Simulation summary

Calculations on Mg4Ti15ReN20 in P4/m, tetragonal with r2SCAN yield a net magnetization of 0.00 μ_B/atom.

Calculations on Mg8CuGa2 in C2/m, monoclinic with r2SCAN yield a C_abs/V of a small sphere in water (400–700 nm) of 7.9 μm²/μm³ and a C_abs/V of a small sphere in water (700–1350 nm) of 2.7 μm²/μm³.

Calculations on CuAl2(101) deposited on RbI(100) with r2SCAN+rVV10 (remark: this method failed a lab check: work of separation) yield an interface separation energy of 0.263 J/m².

Calculations on NaAg2AlCl6 in R3, rhombohedral with PBEsol yield a c13 of 24.61 GPa, a c33 of 40.49 GPa, a c44 of 10.22 GPa, a Poisson's ratio (Hill) of 0.370, a longitudinal sound velocity v_l (polycrystalline) of 3.641 km s⁻¹ and a polycrystalline transverse sound velocity of 1.653 km s⁻¹.

With r2SCAN, we obtain for KSc(CO3)2 in R-3, rhombohedral a ΔE(VB1–VB2) of 0.00 eV.

With r2SCAN+rVV10, we obtain for BaLaAgS3 in Pnma, orthorhombic (300 K) a cubic-to-harmonic force ratio in percent at classical thermal displacements of 21, a four-phonon percentage of the total scattering rate of heat-carrying phonons of 10 and an off-diagonal contribution to lattice thermal conductivity in percent of 8.

Calculations on BaCaAsBr in R-3m, rhombohedral with HSE06 yield a theoretical direct band gap of 2.833 eV.

Calculations on cotunnite-type MnF2 in Pnma with r2SCAN+U yield an average spin moment per Mn atom including induced moments of 5 μ_B.

Calculations on Pm-3m SmRh(110) on Fm-3m Cu(110), fit 2 with r2SCAN+rVV10 yield an interface separation energy of 3.11 J/m², a shortest nearest-neighbour distance across the interface of 2.56 Å and a work function of SmRh minus that of Cu of -1.15 eV.

With r2SCAN, we obtain for the (100) surface of rutile VO2 in P42/mnm (ending in O over V) a surface energy γ of 0.68 J/m².

Calculations on Ti2CS in P6_3/mmc, hexagonal with OFR2 yield a volume of 12.3 Å^3/atom. In experiments on Ti2CS (P63/mmc), the volume is 12.49 Å³/atom (diffraction).

With MACE-MPA-0 (machine-learned potential), we obtain for TiCo7 in Fm-3m, cubic a longitudinal sound velocity v_l (polycrystalline) of 5.872 km s⁻¹, a polycrystalline transverse sound velocity of 3.059 km s⁻¹ and a Debye temperature (elastic) of 453.5 K.

Calculations on K2CaThS4 in P2/m, monoclinic with r2SCAN+rVV10 yield a magnitude of e²qQ/h at the Th site of 1437 MHz and a highest nuclear quadrupole resonance frequency of thorium of 394 MHz.

With r2SCAN, we obtain for Cu5AlP in P4/mmm, tetragonal a colour parameter L* of 78, an a* of 3, a CIELAB b* of 7 and a C* value in CIELAB color space of 7.

Calculations on amorphous Sn48Zn34W18 oxide with r2SCAN+rVV10 (remark: a learned potential made the glass) yield a high-frequency dielectric constant ε_∞ of 4.10 and a zero-frequency dielectric constant of 14.8.

Calculations on SrScO(BO3) in Pnma, orthorhombic (600 K) with r2SCAN yield a cubic-to-harmonic force ratio in percent at classical thermal displacements of 20, a four-phonon percentage of the total scattering rate of heat-carrying phonons of 16 and an off-diagonal contribution to lattice thermal conductivity in percent of 20.

With r2SCAN, we obtain for a (10-11)-oriented surface of Ba3Ga2Al3 in P6_3/mmc, hexagonal (outermost layer Al, subsurface Ba) a workfunction of 2.06 eV.

Calculations on Sc2ZrIn in P4/mmm, tetragonal with r2SCAN yield a net magnetization of 0.59 μ_B/atom.

With r2SCAN+U, we obtain for FeVO3 in P2_1/c, monoclinic a maximum spin moment within an atomic sphere of 3.35 μ_B and an energy of the lowest competing magnetic order relative to the lowest altermagnetic order of -4.8 meV per magnetic atom.

Calculations on NbCoAuZn in P4mm, tetragonal with r2SCAN yield a C_abs/V of a small sphere in water (400–700 nm) of 15 μm²/μm³ and a C_abs/V of a small sphere in water (700–1350 nm) of 4.6 μm²/μm³.

With r2SCAN, we obtain for CuNiSe2 in P-1, triclinic a spectral width of the indefinite-permittivity range of 0.00 eV and an average imaginary part of the interband relative permittivity (800–2500 nm) of 34.

Calculations on triclinic tungstic oxide with r2SCAN yield a mean W on-site force constant of 747 N/m and a mean O on-site force constant of 282 N/m.

Calculations on CaLaFeSbO6 in P1 with r2SCAN+U yield an elastic modulus c44 of 68.9 GPa, an elastic modulus c55 of 59.5 GPa, an elastic modulus c66 of 62.2 GPa, an elastic modulus c14 of -1.7 GPa, an elastic modulus c15 of 1.7 GPa and an elastic modulus c16 of 11.8 GPa.

With AM05, we obtain for ZrMnZn3Hg in R3m, rhombohedral (+1.6% uniaxial deformation along [0001]) a theoretical VBM–CBM gap of 0.00 eV.